First-principles data

| compound | space group | theory | result | experiment |
|---|---|---|---|---|
| SrGeP2S6 | P21 | r²SCAN | electronic part of the relative permittivity (ε_el) 5.69 | - |
| Al3Li4Ge3O12Cl sodalite | - | r²SCAN | electronic part of the relative permittivity (ε_el) 2.51; frequency of the lowest Γ-point optical mode 102 1/cm; frequency of the highest optical mode at the Γ point (LO–TO splitting included) 908 1/cm; mean polar phonon frequency 245 1/cm | - |
| MgCaNa2F6 | P21/c | r²SCAN | electronic part of the relative permittivity (ε_el) 1.95; minimum optical vibrational frequency 36 1/cm; frequency of the highest optical mode at the Γ point (LO–TO splitting included) 560 1/cm | - |
| wolframite-type scandium niobate | - | PBEsol | electronic part of the relative permittivity (ε_el) 5.47; frequency of the lowest Γ-point optical mode 136 1/cm; frequency of the highest optical mode at the Γ point (LO–TO splitting included) 834 1/cm; mean polar phonon frequency 248 1/cm | - |
| MgLiH3 | Pna21 | r²SCAN | electronic part of the relative permittivity (ε_el) 3.76; frequency of the lowest Γ-point optical mode 145 1/cm; frequency of the highest optical mode at the Γ point (LO–TO splitting included) 1450 1/cm; mean polar phonon frequency 356 1/cm | - |
| PbBaP2S6 | Pc | r²SCAN | electronic part of the relative permittivity (ε_el) 5.56; frequency of the lowest Γ-point optical mode 19 1/cm; frequency of the highest optical mode at the Γ point (LO–TO splitting included) 603 1/cm; mean polar phonon frequency 23 1/cm | - |
| BaMg(O2)2 | I41/amd | r²SCAN | electronic part of the relative permittivity (ε_el) 3.33; frequency of the lowest Γ-point optical mode -319 1/cm; frequency of the highest optical mode at the Γ point (LO–TO splitting included) 1029 1/cm | - |
| BiGaO3 | Pc | r²SCAN | electronic part of the relative permittivity (ε_el) 4.29; frequency of the lowest Γ-point optical mode 60 1/cm; frequency of the highest optical mode at the Γ point (LO–TO splitting included) 827 1/cm; mean polar phonon frequency 108 1/cm | - |
| BeSbAs | Pna21 | r²SCAN | electronic part of the relative permittivity (ε_el) 11.37; frequency of the lowest Γ-point optical mode 61 1/cm; frequency of the highest optical mode at the Γ point (LO–TO splitting included) 511 1/cm; polar coupling factor 1/ε(∞) − 1/ε(0) 0.0028 | - |
| TaTlBr5Cl3 | P1 | r²SCAN | electronic part of the relative permittivity (ε_el) 4.42 | - |
| fergusonite lutetium tantalate | C2/c | r²SCAN | electronic part of the relative permittivity (ε_el) 4.41; frequency of the lowest Γ-point optical mode 103 1/cm; frequency of the highest optical mode at the Γ point (LO–TO splitting included) 832 1/cm; mean polar phonon frequency 199 1/cm | LuTaO4 (M'-type fergusonite, P2/a, P2/c): electronic permittivity = 4.18 (ceramic, 300 K, infrared reflectivity fit) |
| ordered K0.25Na0.75Cl | Pm-3m | r²SCAN | electronic part of the relative permittivity (ε_el) 2.36; minimum optical vibrational frequency 66 1/cm; frequency of the highest optical mode at the Γ point (LO–TO splitting included) 267 1/cm; frequency ω for in-phase motion of sodium and its periodic copies 121 1/cm | - |